At the DFT-r2SCAN level, La₃Ga₅SnO₁₄ (P3) shows a ρ_calc of 6.00 g/cm³, an energy relative to competing phases of -3 meV/atom and a cohesive energy (E_coh) of 5.65 eV/atom. At the DFT-r2SCAN level, BeHg₄S₃Te₂ (R3m) shows a ρ_calc of 7.127 g/cm³, an average nearest-neighbor distance of 2.519 Å, an a-axis lattice constant of 4.228 Å, a lattice parameter c of 52.51 Å and a Be-site bond length averaged over the 4 nearest neighbours of 2.516 Å. According to r2SCAN+rVV10, 59.4SiO₂-14.3La₂O₃-26.3ZrO₂ glass (mol%) (remark: a learned potential made the glass) has a density d of 4.17 g/cm³. According to DFT-r2SCAN, Cd₂Si₂BiAs₃ (C2) has a ρ_calc of 5.690 g/cm³, an average nearest-neighbor distance of 2.476 Å, an a-axis lattice constant of 12.70 Å, a unit cell dimension b of 6.019 Å, a lattice parameter c of 6.149 Å and a β (conventional cell) of 117.5 °. At the DFT-r2SCAN level, Ag₂HgMoS₄ (I4̄2m) shows a ρ_calc of 5.49 g/cm³, an energy relative to competing phases of 208 meV/atom, a cohesive energy (E_coh) of 3.22 eV/atom and a D(E_F) of 0.21 per eV per atom. According to DFT-r2SCAN, Mo6O3Br8 (Pm-3m) has a ρ_calc of 4.67 g/cm³, an energy relative to competing phases of 219 meV/atom, a cohesive energy (E_coh) of 4.03 eV/atom and a D(E_F) of 0.63 per eV per atom. According to DFT-HSE06, Ba₄SeS₃I₄ (C2) has a ρ_calc of 4.468 g/cm³, an average nearest-neighbor distance of 2.941 Å, an a-axis lattice constant of 19.12 Å, a unit cell dimension b of 6.279 Å, a lattice parameter c of 8.169 Å and a β (conventional cell) of 111.0 °. According to DFT-r2SCAN, Fe₈₂B₁₄Si₄ glass (remark: a learned potential made the glass) has a density d of 7.32 g/cm³. At the r2SCAN+rVV10 level, Hg8Cd7RuTe8Se8 (P1) shows a ρ_calc of 6.88 g/cm³, an energy relative to competing phases of 127 meV/atom, a cohesive energy (E_coh) of 2.29 eV/atom and a D(E_F) of 0.00 per eV per atom. At the r2SCAN+U level, double perovskite CaMnTi₂O₆ (P4₂mc) shows a ρ_calc of 4.41 g/cm³ and an energy relative to competing phases of 14 meV/atom. At the DFT-r2SCAN level, LaPdO2 (I4/mcm) (no spin) shows a ρ_calc of 7.57 g/cm³, a cohesive energy (E_coh) of 5.62 eV/atom and a D(E_F) of 0.276 per eV per atom. According to DFT-r2SCAN, β-TeO₃ has a ρ_calc of 6.32 g/cm³, an energy relative to competing phases of -52 meV/atom and a cohesive energy (E_coh) of 3.63 eV/atom. Measurements on it find a density of 5.08 g/cm³ (288 to 298 K). At the r2SCAN+rVV10 level, PtTe5 (Cmmm) (remark: elastically unstable) shows a ρ_calc of 7.70 g/cm³. At the r2SCAN+rVV10 level, Pd4Hg5Te (P-4m2) shows a ρ_calc of 12.78 g/cm³, an energy relative to competing phases of 58 meV/atom, a cohesive energy (E_coh) of 2.59 eV/atom and a D(E_F) of 0.40 per eV per atom. According to r2SCAN+U+rVV10, MgCr(CO₃)₂ (P1̄) has a ρ_calc of 2.69 g/cm³ and an energy relative to competing phases of 154 meV/atom. At the DFT-r2SCAN level, Pd₄Sn (R3̄m) shows a ρ_calc of 11.43 g/cm³, an energy relative to competing phases of 17 meV/atom, a cohesive energy (E_coh) of 4.33 eV/atom and a D(E_F) of 0.69 per eV per atom. According to DFT-r2SCAN, Sc₂SbO₂ (I4/mmm) has a ρ_calc of 4.89 g/cm³, an energy relative to competing phases of 61 meV/atom, a cohesive energy (E_coh) of 6.07 eV/atom and a D(E_F) of 0.11 per eV per atom. According to DFT-HSE06, calcite-type GaBO₃ has a ρ_calc of 4.962 g/cm³, an average nearest-neighbor distance of 1.499 Å, an a-axis lattice constant of 4.575 Å, a lattice parameter c of 14.24 Å and a Ga-site bond length averaged over the 6 nearest neighbours of 1.996 Å. As measured, it has a = 4.571, c = 14.192 Å (single crystal, 293 K, single-crystal X-ray diffraction). According to DFT-r2SCAN, pyrite-type PtP2 (Pa-3) has a ρ_calc of 9.096 g/cm³, an average nearest-neighbor distance of 2.256 Å, an a-axis lattice constant of 5.726 Å and a P-site bond length averaged over the 4 nearest neighbours of 2.349 Å. As measured, PtP2 (Pa-3) has a density of 9.238 g/cm³ (300 K) and a = 5.69 Å (C2 (pyrite type), diffraction). According to r2SCAN+rVV10, HgZn₂Se₃ (Imm2) has a ρ_calc of 6.45 g/cm³, an energy relative to competing phases of 15 meV/atom and a cohesive energy (E_coh) of 2.66 eV/atom. According to DFT-HSE06, ZrTiPd₂Si₂ (R3m) has a ρ_calc of 6.460 g/cm³, an average nearest-neighbor distance of 2.522 Å, an a-axis lattice constant of 4.197 Å, a lattice parameter c of 20.63 Å and a Pd-site bond length averaged over the 8 nearest neighbours of 2.573 Å. At the r2SCAN+rVV10 level, 17.4B₂O₃-34.9SiO₂-16.8Al₂O₃-30.9BaO glass (mol%) (remark: a learned potential made the glass) shows a volumetric mass density of 3.400 g/cm³, a Young's modulus of 53.962 GPa, an average coordination number of the cations of 4.745, a mean bond distance of 2.099 Å and a ΔE_form of -3.051 eV/atom. According to DFT-r2SCAN, Mg₃Ru₂In₅ (P2₁) has a ρ_calc of 7.19 g/cm³, an energy relative to competing phases of 94 meV/atom, a cohesive energy (E_coh) of 3.07 eV/atom and a D(E_F) of 0.36 per eV per atom. According to r2SCAN+rVV10, PdRuIr2Te8 (P-1) has a ρ_calc of 9.73 g/cm³, an energy relative to competing phases of 49 meV/atom, a cohesive energy (E_coh) of 4.18 eV/atom and a D(E_F) of 0.60 per eV per atom.